Calculated properties

| crystal | symmetry | system | experimental value | method | remark | result |
|---|---|---|---|---|---|---|
| CuH3IO6·H2O | P212121 | - | - | r2SCAN+rVV10 | - | I NQCC (absolute value) 173 MHz; frequency of the uppermost I NQR line 47.3 MHz |
| CrMn<sub>2</sub>Na<sub>2</sub>O<sub>6</sub> | C2 | - | - | r2SCAN+U | - | m<sub>h</sub>* along a 9.3 m_e; m<sub>h</sub>* along b 17 m_e; out-of-plane hole effective mass (⊥ ab) 49 m_e |
| TbSF | P4/nmm | electrons | - | r2SCAN+SOC | - | S at carrier concentration 1e+18 cm⁻³ and T = 600 K -476 uV/K; S at carrier concentration 1e+19 cm⁻³ and T = 600 K -281 uV/K; S at carrier concentration 1e+20 cm⁻³ and T = 600 K -111 uV/K |
| Y2PdGa2 | P4/mbm | - | - | DFT (r2SCAN) | - | free-carrier plasma energy without interband screening 3.28 eV; minimum principal-axis bare plasma energy ħω_p,min 2.67 eV; lowest-energy plasmon 13.43 eV; plasmonic quality factor −ε<sub>1</sub>/ε<sub>2</sub> at 633 nm 0.12; solar-weighted absorptance of an optically thick sample 45 %; light transmittance τ<sub>v</sub> of a 10 nm layer 30 % |
| CuFe2S3 | Cmc21 | gap: HSE06, wavelength: 193, period: 100, width: 30, height: 150 | - | r2SCAN, with independent particles | - | index of refraction of the film at 193 nm 2.08; imaginary refractive index k of the film at 193 nm 1.23 |
| BiFe<sub>2</sub>InO<sub>6</sub> | R3 | - | - | r2SCAN+U and HSE06 | - | static k value 27 |
| cubic Laves phase YCo2 | Fd-3m | - | band gap 0 eV (a metal, no gap) | DFT (r2SCAN) | - | calculated energy band gap 0.0 eV |
| ordered ZnSe<sub>0.5</sub>S<sub>0.5</sub> | P-4m2 | substitutional Ce impurity at the Zn site | - | r2SCAN with HSE06 band edges | - | (+/2+) double donor level above the valence band 0.01 eV; (+/2+) double donor level below the conduction band 2.75 eV; (0/+) donor level above the valence band 2.58 eV; (0/+) donor level below the conduction band 0.18 eV |
| Ba<sub>5</sub>Bi<sub>2</sub>OS | P4/mmm | - | - | r2SCAN+rVV10 shifted to the HSE06 gap | - | ordinary refractive index at 589 nm 3.21; index of refraction for c-polarized light (589 nm) 3.54 |
| AcAlCoLaO<sub>6</sub> | P4<sub>2</sub>/mmc | - | - | DFT (r2SCAN) | - | rigidity modulus 134 GPa; Young's modulus of elasticity 331 GPa |
| Cd<sub>3</sub>Dy<sub>2</sub>Ni<sub>2</sub> | Cmmm | - | - | DFT (r2SCAN) | - | formation energy -0.4 eV/atom |
| BaCuB2O5 | C2 | - | - | B3LYP | of the electrons alone, at long wavelengths | optical refractive index 1.71; birefringence magnitude 0.214 |
| NbPd<sub>5</sub>Zn<sub>4</sub> | P4/mmm | - | - | DFT (r2SCAN) | - | interband ε<sub>2</sub> at 3 eV 11; interband ε<sub>2</sub> at 5 eV 7.4 |
| ordered HfSe<sub>1.5</sub>Te<sub>0.5</sub> | P3m1 | substitutional Sb impurity at the Te site (site 1 of 2), 1 in every 8 substituted | - | DFT (r2SCAN) | doubtful: it includes the strain energy of another functional's geometry | substitutional energy 1.5 eV |
| Ga2AlAs3 | I-4m2 | at 0.5 GPa | - | DFT (PBEsol) | - | softest optical mode frequency at q = 0 (negative if unstable) 71.06 cm^-1; lattice thermal conductivity (κ<sub>xx</sub> + κ<sub>yy</sub> + κ<sub>zz</sub>)/3 at 300 K 30.62 W/(m·K); κ<sub>lat</sub> ⊥ c at 300 K 33.04 W/(m·K); average κ<sub>L</sub> at 300 K (isotopically pure) 31.03 W/(m·K) |
| defect chalcopyrite In<sub>2</sub>Se<sub>4</sub>Zn | - | - | - | r2SCAN+rVV10 | - | bulk modulus B 38 GPa |
| PdSeO3 | P21/m | electrons | - | HSE06+SOC | - | largest ratio of power factor to scattering time at 300 K 10 ×10¹⁰ W/(m K² s); largest ratio of power factor to scattering time at 600 K 28 ×10¹⁰ W/(m K² s); largest ratio of power factor to scattering time at 900 K 41 ×10¹⁰ W/(m K² s) |
| brannerite-type O<sub>6</sub>V<sub>2</sub>Zn(100) surface | - | terminated by half a layer of Zn, with O beneath, from the bulk band edges | - | DFT (r2SCAN) | - | surface electron affinity 5.0 eV |
| tetragonal SrSnO3 | I4/mcm | electrons | - | r2SCAN+SOC | - | S at carrier concentration 1e+18 cm⁻³ and T = 900 K -485 uV/K; S at carrier concentration 1e+19 cm⁻³ and T = 900 K -290 uV/K; S at carrier concentration 1e+20 cm⁻³ and T = 900 K -119 uV/K |
| NSScZr | R3m | - | - | DFT (r2SCAN) | - | closest Zr–N contact distance 2.26 angstrom; closest Sc–N contact distance 2.30 angstrom; closest Zr–S contact distance 2.65 angstrom |
| Au<sub>2</sub>BaSe<sub>4</sub>Si | I222 | - | - | r2SCAN+rVV10 | - | rigidity modulus 10.9 GPa; Young's modulus of elasticity 29.6 GPa; lateral contraction ratio ν 0.36; density 6.74 g cm⁻³; bulk modulus of elasticity 32.9 GPa; universal elastic anisotropy index 2.3 |
| FeHf<sub>4</sub>NiP<sub>2</sub> | Pm | - | - | DFT (r2SCAN) | - | bulk modulus B 165 GPa |
| Se<sub>8</sub>Sn<sub>3</sub>Te | R-3m | - | - | r2SCAN+rVV10 | - | ε′(633 nm) 13; ε<sub>2</sub> at 633 nm 5.3 |
| orthorhombic LaO<sub>3</sub>Sc | Pnma | - | LaO3Sc (Pnma): refractive index 2.15 (film, ellipsometry at 400 nm) | r2SCANh, of the electrons alone, at long wavelengths | - | birefringence magnitude 0.040; optical refractive index 2.095 |
| Sn(PF6)F | P1 | electrons | - | HSE06+SOC | - | S at carrier concentration 1e+18 cm⁻³ and T = 300 K -563 uV/K; S at carrier concentration 1e+19 cm⁻³ and T = 300 K -366 uV/K; S at carrier concentration 1e+20 cm⁻³ and T = 300 K -179 uV/K; S at carrier concentration 1e+21 cm⁻³ and T = 300 K -57 uV/K |
| CsF<sub>6</sub>KW | P-31c | - | - | hybrid DFT (HSE06) | - | calculated energy band gap 2.1 eV |
| α-Al<sub>2</sub>O<sub>3</sub> | - | Ni in an interstitial position | - | r2SCAN with HSE06 band edges | - | 0–0 transition energy for hole capture starting from charge state +1 4.65 eV; structural relaxation energy after a defect of charge +1 captures a hole 1.52 eV; average phonon energy for hole capture in charge state +1 82 meV; lower bound on the electron–phonon coupling strength (Huang–Rhys S) for hole capture at defect charge +1 18.6; classical energy barrier for hole capture by multiphonon emission at charge +1 1.62 eV; free-to-bound emission peak (radiative hole capture, initial q = +1) 3.13 eV |
| ordered BeSn<sub>0.5</sub>Si<sub>0.5</sub>As<sub>2</sub> | I-4 | - | - | DFT (r2SCAN) | - | static k value 12 |
| Co<sub>4</sub>Ge<sub>7</sub>Ti<sub>4</sub> | I4/mmm | - | - | DFT (r2SCAN) | metallic, and in good metals electrons carry most of the heat | B/G ratio 1.67; v<sub>l</sub> 6.41 km/s; transverse elastic wave velocity v<sub>t</sub> 3.70 km/s; average speed of sound 4.11 km/s; Debye temperature θ<sub>D</sub> 511 K; minimum lattice thermal conductivity 1.3 W/(m·K) |
| Ruddlesden-Popper Sr2TiO4 | I4/mmm | Sr vacancy, in the growth that favours it most | - | r2SCAN with HSE06 band edges | - | defect formation energy of the +3 charge state for E<sub>F</sub> at the valence band edge 1.52 eV; defect formation energy of the +1 charge state for E<sub>F</sub> at the valence band edge 2.83 eV; defect formation energy of the -2 charge state for E<sub>F</sub> at the valence band edge 5.55 eV |
| FeInO<sub>6</sub>Te | P4<sub>2</sub>nm | - | - | r2SCAN+U | - | electron effective mass for density of states calculations 1.0 m_e; electron effective density of states (Nc) at 300 K 2.5e+19 per cm³; spacing of the two lowest conduction bands in the spin channel of the CBM 0.04 eV; m<sub>h</sub>* 2.0 m_e; m<sub>dh</sub>* 1.9 m_e; effective density of states for holes at T = 300 K 6.4e+19 per cm³ |
| C<sub>8</sub>H<sub>20</sub>Cu<sub>3</sub>N<sub>2</sub>O<sub>14</sub>P<sub>4</sub> | P-1 | - | - | r2SCAN+rVV10 | - | average vibrational frequency of the nitrogen atoms 791 cm^-1; average vibrational frequency of the hydrogen atoms 1707 cm^-1; average vibrational frequency of the copper atoms 210 cm^-1; average vibrational frequency of the carbon atoms 819 cm^-1; average vibrational frequency of the phosphorus atoms 612 cm^-1; average vibrational frequency of the oxygen atoms 501 cm^-1 |